| Compound | Space group | Case | Theory | Bulk modulus B [GPa] | measured |
|---|---|---|---|---|---|
| SrMg2In | F-43m | - | PET-OMAD-S (machine-learned potential) | 32 | - |
| zinc blende CuBr | - | - | revPBE | 36 | bulk modulus 38.7 GPa |
| LaPtSb | F-43m | - | r2SCAN+rVV10 | 96 | - |
| Sc5Ni2Pt | I4/mcm | - | r2SCAN | 94 | - |
| TiNi4PtAl2 | I4/mmm | - | r2SCAN | 200 | - |
| Sr2NbO4 | I4/mmm | - | r2SCAN | 141 | - |
| Mg2MnHfO6 | R3 | - | r2SCAN+U | 192 | - |
| Ba2PSbO6 | Fm-3m | - | r2SCAN | 156 | - |
| Zr3PdNi3Bi4 | Pm | - | PET-OMat-S (machine-learned potential) | 65 | - |
| CsHg3Cd3GeAs3Se12 | R3 | - | r2SCAN+rVV10 | 27 | - |
| SrSc2Si3O10 | P2_1/m | - | r2SCAN | 117 | - |
| Mg2InSi | P2_1/m | - | r2SCAN | 52 | - |
| CrAu6In | P4/mmm | - | r2SCAN | 131 | - |
| NdMnGeH | P4/nmm | - | r2SCAN | 79 | - |
| Hf7ZrAl4 | Cm | - | PBEsol | 111 | - |
| SrCaO4 | C2 | - | MACE-MPA-0 (machine-learned potential) | 86 | - |
| CrSb2 | C2/c | - | r2SCAN | 49 | CrSb2 (I4/mcm): bulk modulus 77 GPa (synchrotron powder XRD in a diamond anvil cell) |
| Cu(BF4)F | P4/n | - | r2SCAN | 50 | - |
| KLiSe | P4/nmm | no spin | r2SCAN | 26 | - |
| CuTa2O6 | P2_1/c | - | r2SCAN | 125 | - |
| MnPt2Se6 | C2/m | - | r2SCAN | 27 | - |
| Sc3InS6 | C2/c | - | r2SCAN | 59 | - |
| Zr3NbMoMnGe3 | Imm2 | - | r2SCAN | 143 | - |
| MgPt5Ge | P4/mmm | - | r2SCAN | 201 | - |